Experiment gives AlCTi2 (MAX phase, P63/mmc) a Sommerfeld coefficient of 4.6 mJ/(mol K²) (low-temperature heat capacity). AlCTi₂ [R3m] was studied in r²SCAN, where its electron phonon coupling lambda equals 0.16, its three lowest branches share of lambda equals 32 %, its superconducting temperature equals 0.00 K, its superconducting temperature anisotropic equals 0.00 K, its Sommerfeld coefficient with phonon enhancement equals 3.2 mJ/(K² mol of formula units) and its states of both spins at Fermi level equals 0.29 per eV per atom.
When WP2 (Cmc21) is measured, the Sommerfeld coefficient is 1.5 mJ/(mol K²) (at low temperatures, by heat capacity, on single crystals). WP2 [Cmc21] was studied in PBEsol with spin–orbit coupling, where its electron phonon coupling lambda equals 0.21, its three lowest branches share of lambda equals 26 %, its superconducting temperature equals 0.00 K, its superconducting temperature anisotropic equals 0.00 K, its Sommerfeld coefficient with phonon enhancement equals 1.7 mJ/(K² mol of formula units) and its states of both spins at Fermi level equals 0.20 per eV per atom.
Experimentally, AlNi4Y (Haucke compound, P6/mmm) has a Sommerfeld coefficient of 11.82 mJ/(mol K²) (polycrystal, low-temperature calorimetry). AlNi₄Y [Cmmm] was studied in r²SCAN, where its electron phonon coupling lambda equals 0.18, its three lowest branches share of lambda equals 28 %, its superconducting temperature equals 0.00 K, its superconducting temperature anisotropic equals 0.00 K, its Sommerfeld coefficient with phonon enhancement equals 8.3 mJ/(K² mol of formula units) and its states of both spins at Fermi level equals 0.49 per eV per atom.
As measured, Ni3B (Pnma) has a Sommerfeld coefficient of 11.2 mJ/(mol K²) (single crystal). Within r²SCAN, Ni3B [Pnma] is found to have an electron phonon coupling lambda of 0.20, a three lowest branches share of lambda of 15 %, a superconducting temperature of 0.00 K, a superconducting temperature anisotropic of 0.00 K, a Sommerfeld coefficient with phonon enhancement of 7.1 mJ/(K² mol of formula units) and a states of both spins at Fermi level of 0.63 per eV per atom.
Experimentally, CZr (Fm-3m) has a Sommerfeld coefficient of 0.75 mJ/(mol K²) (nearly stoichiometric, composition closest to 1:1). rock-salt CZr was studied in r²SCAN, where its electron phonon coupling lambda equals 0.19, its three lowest branches share of lambda equals 35 %, its superconducting temperature equals 0.00 K, its superconducting temperature anisotropic equals 0.00 K, its Sommerfeld coefficient with phonon enhancement equals 0.73 mJ/(K² mol of formula units) and its states of both spins at Fermi level equals 0.13 per eV per atom.
As measured, NiSi (Pnma) has a Sommerfeld coefficient of 1.73 mJ/(mol K²). MnP-type NiSi [Pnma] was studied in r²SCAN, where its electron phonon coupling lambda equals 0.23, its three lowest branches share of lambda equals 26 %, its superconducting temperature equals 0.00 K, its superconducting temperature anisotropic equals 0.00 K, its Sommerfeld coefficient with phonon enhancement equals 1.4 mJ/(K² mol of formula units) and its states of both spins at Fermi level equals 0.25 per eV per atom.
In experiments on BaPPt (P213), the Sommerfeld coefficient is 2.7 mJ/(mol K²) (from 2.0 to 3.2 K, from the heat capacity, on a polycrystal). BaPPt [P2₁3] was studied in r²SCAN, where its electron phonon coupling lambda equals 0.32, its three lowest branches share of lambda equals 9 %, its superconducting temperature equals 0.00 K, its superconducting temperature anisotropic equals 0.00 K, its Sommerfeld coefficient with phonon enhancement equals 2.6 mJ/(K² mol of formula units) and its states of both spins at Fermi level equals 0.28 per eV per atom.
Measurements on Ce (alpha, Fm-3m) find a Sommerfeld coefficient of 12.8 mJ/(mol K²) (low-temperature heat capacity). α-Ce was studied in PBEsol with spin–orbit coupling, where its electron phonon coupling lambda equals 0.28, its superconducting temperature equals 0.00 K, its superconducting temperature anisotropic equals 0.00 K, its Sommerfeld coefficient with phonon enhancement equals 5.9 mJ/(K² mol of formula units), its states of both spins at Fermi level equals 1.95 per eV per atom and its plasma energy equals 4.7 eV.
In the lab, NbP (I41md) shows a Sommerfeld coefficient of 0.15 mJ/(mol K²) (below 10 K, from the heat capacity, on a single crystal). NbP [P-6m2] was studied in r²SCAN, where its electron phonon coupling lambda equals 0.09, its three lowest branches share of lambda equals 58 %, its superconducting temperature equals 0.00 K, its superconducting temperature anisotropic equals 0.00 K, its Sommerfeld coefficient with phonon enhancement equals 0.94 mJ/(K² mol of formula units) and its states of both spins at Fermi level equals 0.18 per eV per atom.
Experiment gives Rb (Im-3m) a Sommerfeld coefficient of 2.4 mJ/(mol K²) (bcc) and a plasma energy of 3.65 eV (from optical plasma edge, core polarisation neglected). Within r²SCAN, bcc Rb is found to have an electron phonon coupling lambda of 0.10, a superconducting temperature of 0.00 K, a superconducting temperature anisotropic of 0.00 K, a Sommerfeld coefficient with phonon enhancement of 2.2 mJ/(K² mol of formula units), a states of both spins at Fermi level of 0.85 per eV per atom and a plasma energy of 3.8 eV.
Measurements on Au (Fm-3m) find an electron–phonon coupling constant of 0.13 (femtosecond pump-probe reflectivity) and a Sommerfeld coefficient of 0.728 mJ/(mol K²) (low-temperature heat capacity). Within r²SCAN, dhcp Au is found to have an electron phonon coupling lambda of 0.23, a three lowest branches share of lambda of 28 %, a superconducting temperature of 0.00 K, a superconducting temperature anisotropic of 0.00 K, a Sommerfeld coefficient with phonon enhancement of 0.79 mJ/(K² mol of formula units) and a states of both spins at Fermi level of 0.27 per eV per atom.